| formula | space group | case | method | result | experimental value |
|---|---|---|---|---|---|
| K3Ra2UO6 | No. 12 | - | r²SCAN+U | shortest U–O bond length 2.19 Å; shortest K–O bond length 2.70 Å; shortest Ra–O bond length 2.76 Å | - |
| Mn5Ga2Si | No. 139 | - | r2SCAN | color coordinate L* 78; CIE 1976 a* coordinate -1; CIELAB b* 0.00; chroma C* 1 | - |
| L12 Mn3Ge | No. 221 | +1.6% biaxial (111) strain at constant perpendicular cell length | GAM | electronic density of states near the Fermi level (within about 0.2 eV) 1.161 states/eV per atom; average Fermi velocity 2.867 10⁵ m/s; spin polarisation in the vicinity of the Fermi level -61.90 %; maximum site-projected spin moment 3.709 μ_B; E_strain 2.378 meV per atom; average in-plane stress (σ_xx + σ_yy)/2 (tensile > 0) 2.273 GPa | unstrained Mn3Ge (Pm-3m): ordered moment 0.87 μB (powder, for Mn, saturation magnetisation per Mn) |
| SrCu3Se3 | R-3 | - | r2SCAN | resistivity–mean free path product along the worst axis 63.7 ×10⁻¹⁶ Ω m² | - |